Computed values

| formula | symmetry | case | method | result | measured |
|---|---|---|---|---|---|
| tetragonal AgAl₃ | No. 123 | - | DFT (PBEsol) | bulk modulus 93 GPa | - |
| tetragonal ScYN₂ | No. 129 | - | MACE-MPA-0 (machine-learned potential) | formation energy -1.79 eV/atom | - |
| rhombohedral KSr₂Mg₂P₃ | No. 166 | - | r²SCAN+rVV10 | magnetic moment 0.00 μB/atom | - |
| orthorhombic La₁₃Ni₂Zn₄ | No. 71 | - | r2SCAN meta-GGA | volume 30.8 Å³/atom | - |
| NiSn2Sb2 | P-3m1 | at 2 GPa | DFT (PBE) | volume 23.6 Å³/atom | - |
| ZrTiO4 | C2/m | - | PBE+U | calculated band gap 2.99 eV | ZrTiO4 (alloy, Pbcn): band gap = 3.65 eV (diffuse reflectance at room temperature) |
| RbZr3I6 | P-1 | - | r²SCAN+D3 | density 5.31 g/cm³; energy above competing phases 35 meV/atom | - |
| cubic LuAg₂In | No. 225 | - | r2SCAN meta-GGA | density 10.40 g/cm³; energy above competing phases -24 meV/atom; cohesive energy 3.47 eV/atom; states at Fermi level 0.33 per eV per atom | - |